Computed values

HSE06 predicts that a Cd-for-Al substitution in monoclinic NbAlSrO5 [C2/c] (1 in every 4 substituted) has a theoretical max. energy gap near EF of 3.244 eV, a theoretical energy gap between occupied and unoccupied states of 0.571 eV, a total magnetization of the cell of 1 Bohr magnetons and a largest atomic spin magnetic moment of 0.364 Bohr magnetons.
GW (G₀W₀@r²SCAN) gives a Nb-for-Ir substitution in arsenopyrite-type iridium dinitride (with 6.25% niobium) a theoretical max. energy gap near EF of 0.745 eV and a theoretical energy gap between occupied and unoccupied states of 0.745 eV.
HSE06 gives tetragonal scheelite BiVO4 [I41/a] a theoretical max. energy gap near EF of 3.414 eV and a theoretical energy gap between occupied and unoccupied states of 3.414 eV.
HSE06 gives monoclinic SnFeLaCaO6 [Pc] (remark: not the ground state) a theoretical max. energy gap near EF of 3.276 eV, a theoretical energy gap between occupied and unoccupied states of 3.276 eV and a largest atomic spin magnetic moment of 4.181 Bohr magnetons.
In the lab, undoped CdSiP2 (I-42d) shows a band gap of 2.2 eV. HSEsol predicts that Te substituting for Si in CdSiP2 [I-42d] (1 in 10) has a theoretical max. energy gap near EF of 0.936 eV and a theoretical energy gap between occupied and unoccupied states of 0.813 eV.
r2SCAN predicts that a neutral Al vacancy defect (site 3 of 3) in trigonal AlGaAs2 [P3m1] (36-atom host supercell) (remark: doubtful) has a theoretical max. energy gap near EF of 0.804 eV.
LDA gives a neutral Ga vacancy (site 1 of 4) in In4Ga4SeTe7 [Pm] (32-atom cell) a theoretical max. energy gap near EF of 0.322 eV and a theoretical energy gap between occupied and unoccupied states of 0.000 eV.
r2SCAN gives HfZr2S6 [P-3m1] a theoretical max. energy gap near EF of 0.215 eV and a theoretical energy gap between occupied and unoccupied states of 0.215 eV.
HSE06 gives Nb substituting for Cd in CdIn2O4 [I41/amd] (1 in 4) a theoretical max. energy gap near EF of 1.815 eV and a theoretical energy gap between occupied and unoccupied states of 0.000 eV.
HSE06 gives a neutral O vacancy defect (site 4 of 9) in yttrium aluminium monoclinic (Y4Al2O9) (60-atom host supercell) a theoretical max. energy gap near EF of 3.212 eV and a theoretical energy gap between occupied and unoccupied states of 3.212 eV.
r²SCAN+rVV10 gives a F-for-O substitution (site 3 of 8) in triclinic NbTaY2O8 [P1] (1 in every 24 substituted) a theoretical max. energy gap near EF of 3.806 eV and a theoretical energy gap between occupied and unoccupied states of 0.000 eV.
HSE06 gives a neutral He interstitial in monoclinic Bi2Sr2O2Te3 [C2/m] (27-atom host supercell) a theoretical max. energy gap near EF of 1.233 eV and a theoretical energy gap between occupied and unoccupied states of 1.233 eV.
HSE06 predicts that a neutral S vacancy defect (site 1 of 2) in rhombohedral ScCsS2 [R3m] (28-atom host supercell) (remark: doubtful: the moment doesn't fit the electron count, so bands are partly filled on this k-mesh) has a theoretical max. energy gap near EF of 2.222 eV, a theoretical energy gap between occupied and unoccupied states of 0.000 eV, a total magnetization of the cell of 0.750 Bohr magnetons and a largest atomic spin magnetic moment of 0.061 Bohr magnetons.
HSE06 gives a Nb-for-Hf substitution in monoclinic SnHfSr2O6 [P2_1/c] (1 in every 4 substituted) a theoretical max. energy gap near EF of 3.615 eV, a theoretical energy gap between occupied and unoccupied states of 1.933 eV, a total magnetization of the cell of 1 Bohr magnetons and a largest atomic spin magnetic moment of 0.758 Bohr magnetons.
HSE06 gives an Au-for-Mg substitution (site 2 of 3) in rhombohedral MoMg3O6 [R3] (with 4.76% gold) (remark: doubtful) a theoretical max. energy gap near EF of 1.145 eV.
vdW-DF predicts that monoclinic Ba2CN2Br2 [C2/m] has a theoretical max. energy gap near EF of 4.167 eV and a theoretical energy gap between occupied and unoccupied states of 4.167 eV.
Experimentally, Bi2Se3 (R-3m) has a band gap of 0.3 eV (rhombohedral, single crystal). RS-DDH predicts that rhombohedral dibismuth triselenide has a theoretical max. energy gap near EF of 0.624 eV and a theoretical energy gap between occupied and unoccupied states of 0.624 eV.
r²SCANh predicts that a neutral Ge-on-Se antisite in rhombohedral Ge2SeTe [R3m] (28-atom host supercell) has a theoretical max. energy gap near EF of 0.629 eV and a theoretical energy gap between occupied and unoccupied states of 0.000 eV.
r²SCAN+D4 predicts that a neutral P-on-Cu antisite (site 2 of 2) in triclinic Cu2MgP2O8 [P1] (26-atom host supercell) has a theoretical max. energy gap near EF of 2.066 eV and a theoretical energy gap between occupied and unoccupied states of 0.955 eV.
HSE06 gives K substituting for Cs in Cs2AgAuTe2 [P-6m2] (1 in 8) a theoretical max. energy gap near EF of 0.224 eV and a theoretical energy gap between occupied and unoccupied states of 0.224 eV.
PBEsol predicts that a Cr-for-vanadium substitution (site 3 of 3) in monoclinic V3Ba2O9 [P2_1] (1 in every 6 substituted) (remark: doubtful) has a theoretical max. energy gap near EF of 1.097 eV.
As measured, undoped ZnAg2SiS4 (Pc) has an optical gap of 3.28 eV (at an unstated temperature, by diffuse reflectance spectroscopy). r²SCAN0 predicts that an I-for-S substitution (site 4 of 4) in wurtz-kesterite ZnAg2SiS4 (1 in every 16 substituted) has a theoretical max. energy gap near EF of 1.795 eV, a theoretical energy gap between occupied and unoccupied states of 1.780 eV, a total magnetization of the cell of 1 Bohr magnetons and a largest atomic spin magnetic moment of 0.280 Bohr magnetons.
LDA predicts that tetragonal Hg2CdMgTe4 [P-42m] has a theoretical max. energy gap near EF of 0.296 eV.
r²SCAN+D4 predicts that a two-dimensional structure of TlCaBr3 has a theoretical max. energy gap near EF of 4.340 eV and a theoretical energy gap between occupied and unoccupied states of 4.340 eV.